Simulation summary

We ran r2SCAN meta-GGA on NiCoCr<sub>4</sub>S<sub>8</sub>(110) surface [F-43m, No. 216] (top layer NiCoCr<sub>2</sub>S<sub>4</sub>, then 2 S, from the bulk band edges) and found that its VBM depth below vacuum is 5.71 eV.
When Bi<sub>3</sub>Al<sub>3</sub>Mo<sub>2</sub>Se<sub>13</sub>(0001) surface [P312, No. 149] is calculated with r2SCAN+rVV10, the VBM depth below vacuum is 4.46 eV.
We ran r2SCAN meta-GGA on the (001) surface of CaAlF5 [P21/c] (ending in F over F and Al, from the bulk band edges) and found that its VBM depth below vacuum is 9.06 eV.
We ran r2SCAN meta-GGA on Ag<sub>2</sub>CdZn<sub>3</sub>Ga<sub>2</sub>S<sub>8</sub>(001) surface [P1, No. 1] (top layer S, then CdZn, from the bulk band edges) and found that its VBM depth below vacuum is 6.19 eV.
When AgGaTeSe(010) surface [Cc, No. 9] is calculated with r2SCAN+rVV10, the VBM depth below vacuum is 5.61 eV.
When LaAgO<sub>2</sub>(10-10) surface [P6<sub>3</sub>/mmc, No. 194] (top layer AgO<sub>2</sub>, then 2 La, from the bulk band edges) is calculated with HSE06 hybrid DFT, the VBM depth below vacuum is 6.09 eV.
We ran HSE06 hybrid DFT on BaSr<sub>3</sub>Ti<sub>4</sub>O<sub>12</sub>(100) surface [P4/mmm, No. 123] (top layer Ti<sub>4</sub>O<sub>8</sub>, then BaSr<sub>3</sub>O<sub>4</sub>, from the bulk band edges) and found that its VBM depth below vacuum is 7.34 eV.
When the (10-1) surface of Ca3Si2As4 [P21/c] (ending in Si over SiAs, from the bulk band edges) is calculated with HSE06 hybrid DFT, the VBM depth below vacuum is 4.46 eV.
We ran r2SCAN+U on WMoO<sub>6</sub>(10-2) surface [P2<sub>1</sub>, No. 4] and found that its VBM depth below vacuum is 9.07 eV.
When the (11-2) surface of Sb2Se3 [P21/c] (ending in Se over Se (out of SbSe), half a plane of Se, Sb (out of SbSe) and Sb, from the bulk band edges) is calculated with HSE06 hybrid DFT, the VBM depth below vacuum is 5.95 eV. When Sb2Se3 (orthorhombic, Pbnm setting, Pnma) is measured, the surface ionisation energy is 5.13 eV ((100) face, XPS valence band edge and secondary electron cut-off).
We ran r2SCAN+rVV10 on the (021) surface plane of triclinic C6H4AgN5 [P-1, No. 2] (top layer 2 H (out of AgCNH2), then C2N (out of C3N2H), a half layer of N, a half layer of C, a half layer of N, CNH (out of C3N2H), AgCN (out of AgCNH2) and H, from the bulk band edges) and found that its VBM depth below vacuum is 5.43 eV.
We ran r2SCAN meta-GGA on AlAs(110) surface and found that its VBM depth below vacuum is 5.61 eV. In experiments on AlAs (F-43m), the surface ionisation energy is 6 eV.
We ran r2SCAN+U on AgNiF<sub>3</sub>(001) surface [Cmcm, No. 63] (top layer F, then Ni, from the bulk band edges) and found that its VBM depth below vacuum is 6.84 eV.
When Ca<sub>2</sub>N<sub>2</sub>I(010) surface [C2/c, No. 15] (8.1 Å film) is calculated with DFT-LDA, the VBM depth below vacuum is 3.00 eV.
When the (10-12) surface of RbMgCl3 [P63/mmc] (ending in half a plane of Cl over Mg, from the bulk band edges) is calculated with r2SCAN+rVV10, the VBM depth below vacuum is 7.77 eV.
We ran HSE06 hybrid DFT on the (10-10) surface of NiGaF6 [R-3] (7.1 Å film) (remark: doubtful: this k-mesh is coarse for a metal) and found that its VBM depth below vacuum is 11.13 eV.
When a free-standing 2D crystal of Sb<sub>2</sub>S<sub>3</sub> is calculated with DFT (PBEsol), the VBM depth below vacuum is 5.58 eV.
We ran r2SCAN meta-GGA on Cu<sub>2</sub>ZnSiSe<sub>2</sub>S<sub>2</sub>(100) surface [C2, No. 5] (top layer half a layer of Cu, then SeS, from the bulk band edges) and found that its VBM depth below vacuum is 4.71 eV.
We ran r2SCAN meta-GGA on NaCuO<sub>2</sub>(100) surface [Pnnm, No. 58] and found that its VBM depth below vacuum is 6.22 eV.
We ran r2SCAN+U on MgMnSi<sub>2</sub>O<sub>6</sub>(110) surface [C2/c, No. 15] and found that its VBM depth below vacuum is 6.07 eV.
When Fe<sub>2</sub>GeO<sub>5</sub>(010) surface [P-1, No. 2] is calculated with r2SCAN meta-GGA, the VBM depth below vacuum is 6.49 eV.
When the (001) surface of BiW2Se3SBr2Cl [P-1] is calculated with r2SCAN meta-GGA, the VBM depth below vacuum is 5.24 eV.
We ran HSE06 hybrid DFT on CuMg<sub>2</sub>O<sub>3</sub>(20-1) surface [C2/m, No. 12] (top layer O, then Mg, from the bulk band edges) and found that its VBM depth below vacuum is 5.36 eV.
When Sr<sub>2</sub>Pb(0001) surface [P6<sub>3</sub>/mmc, No. 194] is calculated with r2SCAN meta-GGA, the VBM depth below vacuum is 2.33 eV.